DFT results

We ran r2SCAN on UMn2Ge2 (I4/mmm) and found that its magnetic moment per atom is 2.07 Bohr magnetons per atom. In the lab, UMn2Ge2 (I4/mmm) shows a saturation moment per atom of 1.23 μB (single crystal, pulsed-field magnetisation along the easy c axis).
When MnScThO5 (P-1) is calculated with r2SCAN+U, the magnetic moment per atom is 0.00 Bohr magnetons per atom.
We ran r2SCAN on Tl2BiU3O12 (R-3m, no. 166) and found that its magnetic moment per atom is 0.06 Bohr magnetons per atom.
When Y2Pd6B (R-3m, no. 166) is calculated with PBEsol, the magnetic moment per atom is 0.00 Bohr magnetons per atom.
We ran r2SCAN on RbCrVS3 (P2_1/m, no. 11) and found that its magnetic moment per atom is 0.00 Bohr magnetons per atom.
When Sr2Mn2OSe2F2 (I4/mmm, no. 139) (↑↓↑↓ spin stacking of (101) planes) is calculated with PBEsol, the magnetic moment per atom is 0.00 Bohr magnetons per atom.
When MnCoSe2 (P-4m2, no. 115) is calculated with HSE06 (remark: doubtful), the magnetic moment per atom is 0.50 Bohr magnetons per atom.
When Mo3Se4 (R-3m, no. 166) is calculated with optB86b-vdW (remark: not the ground state; doubtful: a missing or small moment may come from starting with too little spin, or none), the magnetic moment per atom is 0.11 Bohr magnetons per atom.
When Cu12Al (Im-3, no. 204) is calculated with r2SCAN, the magnetic moment per atom is 0.00 Bohr magnetons per atom.
When CoNi2Pd (P4/mmm, no. 123) ((001)-plane biaxial strain: -2%) is calculated with WC, the magnetic moment per atom is 0.82 Bohr magnetons per atom.
We ran r2SCAN on SrLa3Cu2O8 (Amm2, no. 38) and found that its magnetic moment per atom is 0.07 Bohr magnetons per atom.
We ran r2SCAN on Gd2Ag2In (P4/mbm, no. 127) and found that its magnetic moment per atom is 3.04 Bohr magnetons per atom.
When Cs3RbPb5Po(CO3)4F4 (R3m, no. 160) is calculated with PBE0, the magnetic moment per atom is 0.00 Bohr magnetons per atom.
When CuMg2NiO4 (I4/mcm, no. 140) is calculated with r2SCAN+U, the magnetic moment per atom is 0.00 Bohr magnetons per atom.
We ran r2SCAN+U on Ni2Se3O8 (C2/c, no. 15) and found that its magnetic moment per atom is 0.00 Bohr magnetons per atom.
When MnMoO4 (I-4, no. 82) is calculated with r2SCAN+U+rVV10, the magnetic moment per atom is 0.00 Bohr magnetons per atom.
When Ba2MnSbO6 (I4/mmm) is calculated with r2SCAN+U, the magnetic moment per atom is 0.40 Bohr magnetons per atom.
When Zr4O5F (P-42m, no. 111) is calculated with r2SCAN, the magnetic moment per atom is 0.00 Bohr magnetons per atom.
We ran HSE06 on LaFe2Ge (R-3m, no. 166) and found that its magnetic moment per atom is 1.21 Bohr magnetons per atom.
When Ce2MgSi2 (P4/mbm) is calculated with r2SCAN, the magnetic moment per atom is 0.20 Bohr magnetons per atom.
We ran r2SCAN+U+rVV10 on Co2PdBr6 (C2/c) and found that its magnetic moment per atom is 0.00 Bohr magnetons per atom.
When Dy5S4 (R-3m, no. 166) is calculated with r2SCAN (remark: 4f moments left out; the magnetic order is undecided), the magnetic moment per atom is 0.06 Bohr magnetons per atom.
We ran r2SCAN+rVV10 on Tb5Ni2Sb (I4/mcm, no. 140) (remark: 4f moments left out) and found that its magnetic moment per atom is 0.00 Bohr magnetons per atom.
When K3MnU2Se6 (C2/m, no. 12) is calculated with r2SCAN+rVV10, the magnetic moment per atom is 0.00 Bohr magnetons per atom.
We ran r2SCAN on WMo (Cmmm) and found that its magnetic moment per atom is 0.00 Bohr magnetons per atom.
When Sm6TaO12 (R-3, no. 148) is calculated with r2SCAN, the magnetic moment per atom is 1.53 Bohr magnetons per atom.
When CrTa2SeS5 (Cm, no. 8) is calculated with r2SCAN+rVV10, the magnetic moment per atom is 0.22 Bohr magnetons per atom.
We ran r2SCAN on Ca2CoCu3Ge4 (P-4m2, no. 115) and found that its magnetic moment per atom is 0.00 Bohr magnetons per atom.
We ran r2SCAN+rVV10 on ZnSnP2 (R3m) and found that its magnetic moment per atom is 0.00 Bohr magnetons per atom.
When Fe4Co4PtNi (Amm2, no. 38) (pressure: 15 GPa) is calculated with v2-sregTM, the magnetic moment per atom is 1.73 Bohr magnetons per atom.
When Ru5CoPd3Pt (Pmm2) is calculated with PBEsol, the magnetic moment per atom is 0.18 Bohr magnetons per atom.
When MnFe2Ga3 (Cmmm, no. 65) is calculated with HSE06, the magnetic moment per atom is 0.00 Bohr magnetons per atom.